{"formula": "Tl2CuGeCl5", "sg": "Cmc21", "xc": "r²SCAN+rVV10", "calculated minimum vertical gap between the valence and conduction bands [eV]": 1.56, "calculated band-gap energy (incl. SOC) [eV]": 1.41}
{"formula": "rhombohedral SnP2S6", "sg": "R3", "xc": "HSE06+D3", "calculated minimum vertical gap between the valence and conduction bands [eV]": 2.44, "calculated band-gap energy (incl. SOC) [eV]": 2.30, "crystallographic density D_x [g/cm³]": 3.20, "formation energy with respect to competing phases [meV atom⁻¹]": -44, "expt.": "band gap = 2.3 eV (layered rhombohedral R3, single crystal, UV-Vis-NIR transmission)"}
{"formula": "Zn3Al2Se6", "sg": "R3", "xc": "HSE06", "calculated minimum vertical gap between the valence and conduction bands [eV]": 2.92}
{"formula": "orthorhombic K3AlSb2", "sg": "Ibam", "xc": "HSE06", "calculated minimum vertical gap between the valence and conduction bands [eV]": 1.60}
{"formula": "orthorhombic CdNpO4", "sg": "Cmmm", "xc": "r2SCAN", "calculated minimum vertical gap between the valence and conduction bands [eV]": 1.45, "calculated band-gap energy (incl. SOC) [eV]": 1.19}
{"formula": "Sc2AlN3", "sg": "Pmn21", "case": "no spin", "xc": "r2SCAN", "calculated minimum vertical gap between the valence and conduction bands [eV]": 0.54}
{"formula": "orthorhombic KH3Se2O6", "sg": "Pbcn", "xc": "PBE0", "calculated minimum vertical gap between the valence and conduction bands [eV]": 7.24, "expt.": "optical gap = 4.9 eV (single crystal, 298 K, approximate value, optical absorption edge)"}
{"formula": "hauerite (MnS2)", "xc": "r²SCAN0", "calculated minimum vertical gap between the valence and conduction bands [eV]": 3.62}
{"formula": "RbSbTe2", "sg": "R-3m", "xc": "r²SCAN+rVV10", "calculated minimum vertical gap between the valence and conduction bands [eV]": 1.37}
{"formula": "cubic NaAg3ZrTe4", "sg": "P-43m", "xc": "HSE06", "calculated minimum vertical gap between the valence and conduction bands [eV]": 2.73, "calculated band-gap energy (incl. SOC) [eV]": 2.22, "calculated direct band gap with SOC [eV]": 2.68}
{"formula": "NaMnCl5", "sg": "C2/c", "xc": "HSE06", "calculated minimum vertical gap between the valence and conduction bands [eV]": 0.40}
{"formula": "zircon-type NbBO4", "xc": "HSE06", "calculated minimum vertical gap between the valence and conduction bands [eV]": 4.27}
{"formula": "orthorhombic LuScS2Br2", "sg": "Pmm2", "xc": "r²SCAN+rVV10", "calculated minimum vertical gap between the valence and conduction bands [eV]": 2.54}
{"formula": "triclinic C3H10N10O", "sg": "P-1", "xc": "HSE06", "calculated minimum vertical gap between the valence and conduction bands [eV]": 4.02, "calculated band-gap energy (incl. SOC) [eV]": 4.02}
{"formula": "Ce2O(PO4)2", "sg": "Cmce", "xc": "r2SCAN", "calculated minimum vertical gap between the valence and conduction bands [eV]": 2.01}
{"formula": "monoclinic SmHoNCl3", "sg": "C2/m", "xc": "r²SCAN+rVV10", "remark": "4f levels left out", "calculated minimum vertical gap between the valence and conduction bands [eV]": 3.08}
{"formula": "monoclinic HgCdSe2", "sg": "Cm", "xc": "r²SCAN+rVV10", "calculated minimum vertical gap between the valence and conduction bands [eV]": 0.14, "calculated band-gap energy (incl. SOC) [eV]": 0.00}
{"formula": "BiMgSc2O6", "sg": "R3", "xc": "HSE06", "calculated minimum vertical gap between the valence and conduction bands [eV]": 1.34, "calculated band-gap energy (incl. SOC) [eV]": 1.28}
{"formula": "orthorhombic Ge3Te4", "sg": "Pnma", "xc": "HSE06", "calculated minimum vertical gap between the valence and conduction bands [eV]": 0.75, "calculated band-gap energy (incl. SOC) [eV]": 0.35}
{"formula": "orthorhombic LaH2At", "sg": "Pmmn", "xc": "HSE06", "calculated minimum vertical gap between the valence and conduction bands [eV]": 3.06, "calculated band-gap energy (incl. SOC) [eV]": 2.01, "calculated direct band gap with SOC [eV]": 2.49}
{"formula": "monoclinic Ba2YFeO5", "sg": "P2_1/c", "xc": "HSE06", "calculated minimum vertical gap between the valence and conduction bands [eV]": 4.39}
{"formula": "tetragonal SrMn2P2", "sg": "I4/mmm", "xc": "HSE06", "calculated minimum vertical gap between the valence and conduction bands [eV]": 1.32}
{"formula": "delta-Mn2GeO4", "xc": "HSE06", "calculated minimum vertical gap between the valence and conduction bands [eV]": 2.43}
{"formula": "orthorhombic BaHgSe2", "sg": "Pmc2_1", "xc": "B3LYP", "calculated minimum vertical gap between the valence and conduction bands [eV]": 1.98, "expt.": "band gap = 1.56 eV (optical diffuse reflectance spectroscopy)"}
{"formula": "monoclinic K2LiUTe4", "sg": "P2/m", "xc": "HSE06", "calculated minimum vertical gap between the valence and conduction bands [eV]": 1.07}
{"formula": "hexagonal Cu5FeSc6O13", "sg": "P-6m2", "xc": "r²SCAN+U", "calculated minimum vertical gap between the valence and conduction bands [eV]": 1.52}
{"formula": "monoclinic LiLaSnTe3", "sg": "P2_1/m", "xc": "r²SCAN+rVV10", "calculated minimum vertical gap between the valence and conduction bands [eV]": 1.11, "calculated band-gap energy (incl. SOC) [eV]": 0.92}
{"formula": "orthorhombic K2NaAlAs2", "sg": "Ibam", "xc": "HSE06", "calculated minimum vertical gap between the valence and conduction bands [eV]": 2.08}
{"formula": "K2NaAgSe2", "sg": "Ibam", "xc": "HSE06", "calculated minimum vertical gap between the valence and conduction bands [eV]": 2.18, "calculated band-gap energy (incl. SOC) [eV]": 2.13}
{"formula": "orthorhombic CsBaInF6", "sg": "Imma", "xc": "HSE06", "calculated minimum vertical gap between the valence and conduction bands [eV]": 6.66, "calculated band-gap energy (incl. SOC) [eV]": 6.65}
{"formula": "orthorhombic Tl5PS4Br2", "sg": "Amm2", "xc": "HSE06", "calculated minimum vertical gap between the valence and conduction bands [eV]": 2.08, "calculated band-gap energy (incl. SOC) [eV]": 1.81, "calculated direct band gap with SOC [eV]": 1.97}
{"formula": "tetragonal Mg2SeS", "sg": "P-4m2", "xc": "HSE06", "calculated minimum vertical gap between the valence and conduction bands [eV]": 3.83, "calculated band-gap energy (incl. SOC) [eV]": 3.72}